formula & space group & system & functional & result & measured \\
\hline
NaLiPd2 & P-6m2 & - & DFT (r2SCAN) & magnetic moment per atom 0.00 μB per atom & - \\
chalcopyrite BeSnAs2 & I-42d & - & hybrid DFT (HSE06) & calculated band gap 1.33 eV & - \\
tetragonal ordered Be$_3$As$_{0.5}$P$_{1.5}$ & P4$_2$/nmc & - & r²SCAN+rVV10 & magnetic moment per atom 0.00 μB per atom & - \\
orthorhombic SrRuH$_8$ & Ccce & - & DFT (r2SCAN) & V/N 9.3 Å^3/atom & - \\
hexagonal La2O2S & P-3m1 & at 4 GPa & DFT (LDA) & electron effective mass m* 0.90 m0 & - \\
CsCl-type MgAg & - & - & DFT (PBEsol) & V/N 17.7 Å^3/atom & volume 18.00 Å³/atom (diffraction) \\
4H-SnS2 & P63mc & sheet, 4 layers & PET-MAD-S 1.6+D3(BJ) (machine-learned potential) & energy of cleavage 0.31 J m⁻² & - \\
Nb2Mo & P-3m1 & - & DFT (PBEsol) & calculated band gap 0.00 eV & - \\
Co3In2Sn & P6/mmm & - & DFT (PBEsol) & V/N 16.6 Å^3/atom & - \\
rhombohedral CsBrF$_2$ & R$\bar{3}$m & - & r²SCAN+rVV10 & magnetic moment per atom 0.00 μB per atom & - \\
LBO (LiB3O5) & Pna21 & - & DFT (r2SCAN) & density ρ 2.48 g/cc; formation energy with respect to competing phases -2 meV/atom; cohesive energy 6.40 eV per atom & density 2.474 g/cm³ (single crystal) \\
LaI & P63/mmc & - & DFT (PBEsol) & Debye temperature from elastic constants 235.2 K & - \\
antifluorite rubidium selenide & - & - & r²SCAN+rVV10 & shear modulus 7 GPa; Young's modulus E 17 GPa & - \\
La4Co2O9 & P2 & - & r²SCAN+U & density ρ 7.02 g/cc; formation energy with respect to competing phases 76 meV/atom & - \\
tetragonal Rb$_2$NaGdF$_6$ & I4/m & - & DFT (r2SCAN) & occupied Rb p-band center -7.67 eV & - \\
CaBiO2Br & P21/m & - & hybrid DFT (HSE06) & V/N 21.2 Å^3/atom & - \\
orthorhombic Ti$_5$NbO$_{10}$ & Amm2 & - & MACE-MPA-0 (machine-learned potential) & lowest zone-centre optic mode frequency (negative when imaginary) 36.08 cm-1 & - \\
cubic KAcTc$_2$O$_6$ & Fm$\bar{3}$m & - & r²SCAN+rVV10 & magnetic moment per atom 0.00 μB per atom & - \\
orthorhombic ZnAl$_2$As$_4$ & Pna2$_1$ & - & DFT (r2SCAN) & magnetic moment per atom 0.00 μB per atom & - \\
BiN & P4/nmm & - & r²SCAN+rVV10 & exfoliation energy per unit area 29.1 meV/Å^2 & - \\
monoclinic ScOF & P21/c & - & DFT (r2SCAN) & magnetic moment per atom 0.00 μB per atom & - \\
La2Au2Cd & P4/mbm & - & DFT (PBEsol) & clean-limit coherence length 467 nm; λ⟨ω²⟩ 48 meV²; intrinsic London penetration depth 64 nm; logarithmically averaged phonon energy ħω_log 8.0 meV & - \\
orthorhombic Li$_3$TiCl$_6$ & Pmma & - & DFT (r2SCAN) & density ρ 2.31 g/cc; formation energy with respect to competing phases 15 meV/atom; cohesive energy 3.71 eV per atom & - \\
tetragonal Li$_2$SrCd$_2$ & I4/mmm & - & r²SCAN+rVV10 & solar absorptivity of a planar surface 22 %; quasi-static Q$_{LSPR}$ (−ε$_1$/ε$_2$) at 300 nm 0.80 & - \\